| formula | space group | expt. | method | atomic volume [Å³/atom] |
|---|---|---|---|---|
| tetragonal yttrium gallium nitride (YGaN2) | P-4m2, No. 115 | - | AM05 | 14.5 |
| Ra3SrTe4 | Pm-3m | - | r²SCAN+rVV10 | 44.8 |
| wurtzite ZnO | P6_3mc, No. 186 | volume 11.80 Å³/atom (diffraction) | GGA-PBEsol | 11.9 |
| monoclinic mercury vanadium oxide (HgV2O6) | C2/m, No. 12 | HgV2O6 (Pbca): volume 11.69 Å³/atom (293 K, diffraction) | r²SCAN+rVV10 | 12.0 |
| cubic V | Im-3m, No. 229 | volume 13.85 Å³/atom (300 K, diffraction) | AM05 | 12.9 |
| BiPoI | R-3m | - | r²SCAN+rVV10 | 39.9 |
| orthorhombic K3 O4 P1 | Pnma, No. 62 | - | r²SCAN | 16.8 |
| Cs2Pu2O7 | I4/mmm | - | r²SCAN | 19.1 |
| rhombohedral sodium indium selenide (NaInSe2) | R-3m, No. 166 | volume 23.79 Å³/atom (diffraction) | PET-MAD-S 1.6+D3(BJ) (machine-learned potential) | 23.4 |
| B2 AuY | - | volume 22.54 Å³/atom (diffraction) | GGA-PBEsol | 22.4 |
| cubic potassium lithium indium fluoride (K2LiInF6) | Fm-3m, No. 225 | - | PBE0 | 14.2 |
| antifluorite K2O | - | volume 22.22 Å³/atom (diffraction) | PET-OMAD-S (machine-learned potential) | 21.2 |